Simulation summary

Calculations on a Zn atom occupying a Sc lattice site (ZnSc) in cubic ScF3 with r2SCAN with HSE06 band edges yield a charge-state transition level (0/-) referenced to the VBM of 3.16 eV and a charge-state transition level (0/-) under the CBM of 5.63 eV.
Calculations on monoclinic Mg5P8 in C2/m, monoclinic with r2SCAN shifted to the HSE06 gap yield a calculated absorption onset relative to the band gap of 0.97 eV, a photon energy hν at the 10 per micron onset of direct absorption of 2.57 eV, an α_dir(589 nm) of 0.84 per μm and a photovoltaic efficiency limit of a 0.5 μm film from direct optical transitions of 11.2 %.
Experiment gives AgGaTe2 (I-42d) a volume of 29.51 Å³/atom (diffraction). With r2SCAN+rVV10, we obtain for AgGaTe2 in I-42d a mean atomic volume of 30 Å³ per atom.
Calculations on tetragonal Nb2Ni9Cu in P4/mmm, tetragonal with r²SCAN yield a N_4d(E_F) of Nb in states/(eV·Nb atom) of 0.22, a N_3d(E_F) of Ni in states/(eV·Ni atom) of 0.44 and a N_3d(E_F) of Cu in states/(eV·Cu atom) of 0.29.
With HSE, we obtain for rhombohedral FeCuO3 in R-3, rhombohedral (remark: doubtful) a magnetization M of 0.0 μB per atom.
Calculations on Os2HfGe in Fm-3m with r²SCAN yield a magnetization M of 0.0 μB per atom.
Calculations on Sc3IrGaAl2Ge2 in Amm2 with PET-OMat-S (machine-learned potential) yield a min. optical phonon freq. at Γ (imag. as negative) of 116.4 cm⁻¹.
With r²SCAN, we obtain for rhombohedral Cd5Sn3Se8 in R-3m, rhombohedral (-1.5% isotropic strain within the (0001) plane) a lattice constant a of 8.113 Å, a lattice parameter c of 20.38 Å, a density of 6.647 g cm⁻³, an average nearest-neighbor distance of 2.862 Å, a shortest Se nearest-neighbour distance of 2.829 Å and a distance from selenium to the furthest atom in its first coordination sphere of 2.958 Å.
Calculations on trigonal weberite Na2MnCrF7 with r2SCAN+U yield an in-plane (ab) electron effective mass of 14 m_0.
In the lab, AgF (6-coordinated, Fm-3m) shows a bulk modulus of 61 GPa. Calculations on hexagonal AgF in P63/mmc, hexagonal with r²SCAN yield a bulk modulus B of 72 GPa.
With GGA-PBEsol, we obtain for triclinic CsTaOBrCl3 in P1, triclinic an ε(0) of 8.
Calculations on triclinic Na4Si2S5 in P-1, triclinic with HSE yield a calculated minimum direct band gap of 4.23 eV and a calculated E_g (with SOC) of 4.20 eV.
Calculations on monoclinic BaLaSb2S6 in P21/c, monoclinic with r2SCAN+rVV10 yield a hull distance of 0.0 meV atom⁻¹, an E_coh of 4.42 eV/atom, a density of 4.62 g cm⁻³ and a formation energy per atom including spin-orbit coupling of -1.365 eV/atom.
With HSE, we obtain for a C atom occupying an O lattice site adjacent to a Zr atom occupying an In lattice site (CO–ZrIn) in bixbyite In2O3 in Ia-3, cubic (remark: C_O–Zr_In(+7) may not be converged; the host may rearrange around C_O–Zr_In(+5); C_O–Zr_In(+5) may not be converged) a charge-state transition level (7+/5+) referenced to the VBM of 1.05 eV and a charge-state transition level (7+/5+) under the CBM of 1.55 eV.
Calculations on Ba3Ag4Zn2 in C2/m with r²SCAN yield a bulk modulus B of 35 GPa.
Calculations on orthorhombic Ni5RuZn6 in Cmmm, orthorhombic with r²SCAN yield a formation energy from the elements of -0.2 eV/atom.